DFT results

1. KAlO₂ (P6₃/mmc): RPA@r2SCAN formation energy -2.69 eV atom⁻¹ [measured: KAlO2 (Pbca): formation enthalpy -1141 kJ/mol, or -2.956 eV/atom (298 K)]
2. PdNiIn₂ (P3m1): DFT-PBEsol formation energy 0.07 eV atom⁻¹
3. Y₃RuSb₆ (Pbcm): r2SCAN+rVV10 formation energy -0.81 eV atom⁻¹
4. C10H14Cl2N4O7P2 (C2/c): r2SCAN+rVV10 formation energy -0.67 eV atom⁻¹
5. CuU₃O₁₀ (P1̄): r2SCAN+U formation energy -2.99 eV atom⁻¹
6. Zr₂PtNiGe₂ (R3m): DFT-r2SCAN formation energy -0.97 eV atom⁻¹
7. NbW₃ (Immm): DFT-r2SCAN formation energy -0.05 eV atom⁻¹
8. Rb₂KCdF₆ (P2₁/c): DFT-r2SCAN formation energy -2.54 eV atom⁻¹
9. LaNi₂BiSb (P4/nmm): DFT-r2SCAN formation energy -0.60 eV atom⁻¹
10. B₆H₁₀ (Cmc2₁): r2SCAN+rVV10 formation energy -0.03 eV atom⁻¹
11. LiVF₄ (P2₁/c): DFT-r2SCAN formation energy -3.28 eV atom⁻¹
12. SrAl₂O₄ (P2₁/m): DFT-PBEsol formation energy -3.08 eV atom⁻¹ [measured: SrAl2O4 (P21): formation enthalpy -554.98 kcal/mol (298 K)]
13. ZnIn₂GeO₆ (R3): DFT-HSE06 formation energy -1.64 eV atom⁻¹
14. MgCd₂ZnO₄ (Pmm2): r2SCAN+D4 (remark: doubtful: it includes the strain energy of another functional's geometry) formation energy -1.65 eV atom⁻¹
15. C₆H₉NO₃ (Pca2₁): r2SCAN+rVV10 formation energy -0.45 eV atom⁻¹
16. DyGaAl (P6̄m2): DFT-r2SCAN formation energy -0.66 eV atom⁻¹
17. ScHf2Ir9 (P4/mmm): DFT-r2SCAN formation energy -0.78 eV atom⁻¹
18. Hg₂Cd₂Se₂TeS (P1): DFT (LDA) formation energy -0.35 eV atom⁻¹
19. YGaSi (Imma): DFT-r2SCAN formation energy -0.73 eV atom⁻¹
20. Ir2As2TeSe (P21): rev-vdW-DF2 formation energy -0.36 eV atom⁻¹
21. KYMg4Se6 (P-3m1): DFT-r2SCAN formation energy -1.65 eV atom⁻¹
22. Rb₂NaCrBr₆ (Fm3̄m): r2SCAN+U+rVV10 formation energy -1.57 eV atom⁻¹
23. YAgCuIn (F-43m): PET-OMat-S (machine-learned potential) formation energy -0.33 eV atom⁻¹
24. NbNi (P2₁/m): DFT-r2SCAN formation energy -0.15 eV atom⁻¹ [measured: Nb6.5Ni6.5 (alloy, R-3m): formation enthalpy -293.8 kJ/mol (calorimetry)]